[HSE06] cuprous ferrite (#199): calculated lowest direct bandgap = 2.85 eV, density ρ = 3.75 g cm⁻³, formation energy ΔEcp relative to the most competing phases = 163 meV/atom; vs experiment: CuFeO2 (delafossite, R-3m): density 5.52 g/cm³ (synthetic)
[r²SCAN+rVV10] Ba2Ag4Bi3Sb (#115): interband contribution to ε2 at 0.5 eV = 39, interband contribution to ε2 at 0.75 eV = 19, interband contribution to ε2 at 1 eV = 11, interband contribution to ε2 at 1.25 eV = 6.5, interband contribution to ε2 at 1.5 eV = 5.0, interband contribution to ε2 at 2 eV = 15
[r²SCAN with spin–orbit coupling] α-hafnium tungstate, conduction electrons (remark: The electrons are so heavy that they may hop rather than move in bands, which the calculation assumes): (S²σ/τ)_max at T = 300 K = 9.9 ×10¹⁰ W/(m K² s), (S²σ/τ)_max at T = 600 K = 11 ×10¹⁰ W/(m K² s), (S²σ/τ)_max at T = 900 K = 10 ×10¹⁰ W/(m K² s)
[SevenNet-l3i5 (machine-learned potential)] BaCuGa (#187), fixed BaPdGa cell: lowest zone-center optical phonon frequency (negative if imaginary) = 70.99 1/cm
[HSE06] 3R-molybdenum ditelluride: calculated direct band gap = 1.481 eV; vs experiment: MoTe2 (P63/mmc): smallest direct gap 1.06 eV (spectroscopic ellipsometry)
[r²SCAN+rVV10] Ga2SnCl8 (#12): energy above the convex hull = 26 meV/atom, cohesion energy = 3.15 eV per atom, density ρ = 2.96 g cm⁻³, formation energy with SOC = -1.323 eV per atom
[r²SCAN+rVV10] silver(II) nitrate (#15): elastic constant C44 = 3.4 GPa, elastic constant C55 = 4.2 GPa, elastic constant C66 = 28.2 GPa, elastic constant C15 = 1.4 GPa, elastic constant C25 = 3.3 GPa, elastic constant C35 = -4.7 GPa
[r²SCAN] BaPd3Si2 (#12): optical dielectric constant (real part, 633 nm) = -6.9, dielectric loss factor ε″ at 633 nm wavelength = 11
[r²SCAN] RaTa6O16 (#38): me*[100] = 0.35 m₀, me* along b = 0.77 m₀, me* along c = 6.6 m₀
[r²SCAN+rVV10] bilayer with WSi2N4 on top of HgI2: interlayer binding energy = 12.3 meV/Å², interlayer separation = 3.50 angstrom, interfacial dipole = -0.0877 eV
[r²SCANh] SrCaSc4O8 (#216), biaxially strained by +1.5% in the (110) plane: calculated bandgap = 5.08 eV
[HSE06] Lu2RhNi (#123): calculated bandgap = 0.00 eV
[r²SCAN] CuZnCr4S8 (F-43m): root-mean-square displacement of Cu along one axis at 0 K = 0.046 angstrom, root-mean-square displacement of Zn along one axis at 0 K = 0.045 angstrom, root-mean-square displacement of Cr along one axis at 0 K = 0.043 angstrom, root-mean-square displacement of S along one axis at 0 K = 0.048 angstrom
[GGA-PBEsol] Li2InRhO4 (#10): lowest zone-center optical phonon frequency (negative if imaginary) = -43.02 1/cm
[r²SCAN] Zr4InAsN2 (P-6m2): Zr 4d projected DOS at the Fermi level (states/eV per Zr atom) = 0.56, In 5s projected DOS at the Fermi level (states/eV per In atom) = 0.036, In 5p projected DOS at the Fermi level (states/eV per In atom) = 0.26, As 4s projected DOS at the Fermi level (states/eV per As atom) = 0.014, As 4p projected DOS at the Fermi level (states/eV per As atom) = 0.086, N 2p projected DOS at the Fermi level (states/eV per N atom) = 0.062
[r²SCAN] ScNiPt6 (#123): volume = 15.1 Å³ per atom
[HSE06] BaTiO3 (Amm2), Ta on Ti's site (remark: further charges may be stable; By its imaginary polar vibration the perfect crystal would distort at 0 K, and these numbers are for the undistorted form): trap level Et − Ev (+1/0) = 3.45 eV, trap depth Ec − Et (+1/0) = 0.46 eV
[r²SCAN+U] BaMnIrO6 (#149), at a temperature of 300 K: a-axis lattice thermal conductivity = 6.4 W/(m·K), κph ∥ b = 6.4 W/(m·K), c-axis lattice thermal conductivity = 3.4 W/(m·K)
[r²SCAN] ScAlWO6 (#163), at a temperature of 600 K: lattice component of thermal conductivity (κl) = 3.3 W/(m·K), kL (no isotope scattering) = 3.3 W/(m·K), lattice thermal conductivity at a crystallite size of 100 nm = 2.7 W/(m·K), lattice thermal diffusivity αL = 0.93 mm²/s, constant-volume heat capacity = 3.51 MJ/(m³ K), heat-capacity-weighted anharmonic linewidth-to-frequency ratio in percent = 5.0
[r²SCAN] Ca2LaGeN (#123): nitrogen electric field gradient (Vzz) = -2.02 ×10²¹ V/m², (Vxx − Vyy)/Vzz at the N site = 0.00, absolute value of the nuclear quadrupole coupling constant of nitrogen = 1.00 MHz, highest pure quadrupole resonance frequency of nitrogen = 0.750 MHz
[r²SCAN with HSE06 band edges] Cd2ZnO3 (#44), V_Zn center (remark: further charges may be stable): no-phonon line energy for hole trapping by the defect in charge state +1 = 0.63 eV, Franck–Condon shift for hole capture at charge +1 = 0.73 eV
[HSE06] Zn2TaN3 (#36), N_Zn center (remark: further charges may be stable): trap level Et − Ev (+3/+1) = 0.88 eV, trap depth Ec − Et (+3/+1) = 2.62 eV, trap level Et − Ev (+1/-1) = 1.78 eV, trap depth Ec − Et (+1/-1) = 1.72 eV, trap level Et − Ev (-1/-2) = 2.53 eV, trap depth Ec − Et (-1/-2) = 0.96 eV
[r²SCAN] Ca2MgGeN (#123): bandwidth of hyperbolic dispersion = 0.57 eV, average interband ε₂ between 800 and 2500 nm = 8.0
[r²SCAN+rVV10 with HSE06 band edges] SrHCl(001) (P4/nmm)/CaSnO3(01-12) (R-3) heterointerface: valence band offset (SrHCl relative to CaSnO3) = 0.98 eV, conduction band offset (SrHCl relative to CaSnO3) = 1.22 eV